DFT results

| formula | symmetry | system | method | formation enthalpy [eV per atom] | measured |
|---|---|---|---|---|---|
| V₂W₂Ge₃Si₅ | P4mm | - | HSE06 | -0.25 | - |
| CaCl₂ | Fm3̄m | - | PBEsol | -2.44 | CaCl2 (deformed rutile, Pnnm): formation enthalpy = -796 kJ/mol (298 K) |
| PtPdTe₄ | P2/m | - | r2SCAN+rVV10 | -0.39 | - |
| K₆Na₂MnW₆O₂₄·12H₂O | R3̄m | - | r2SCAN+U | -1.71 | - |
| SrSO₃ | P2₁/m | - | SevenNet-0 (machine-learned potential) | -2.21 | SrSO3 (phase not stated): formation enthalpy = -1177 kJ/mol (298 K) |
| Al₁₂Zn₂₁Ir₃₆Si₃H | Cm | no spin | r²SCAN | -0.56 | - |
| rhombohedral MnLaO₃ | - | - | r2SCAN+U | -3.01 | MnLaO3 (Pnma): formation enthalpy = -1425 kJ/mol (298.15 K, experimental standard enthalpy) |
| ordered Hf₀.₅Zr₀.₅W₂ | F4̄3m | - | PBEsol | -0.15 | - |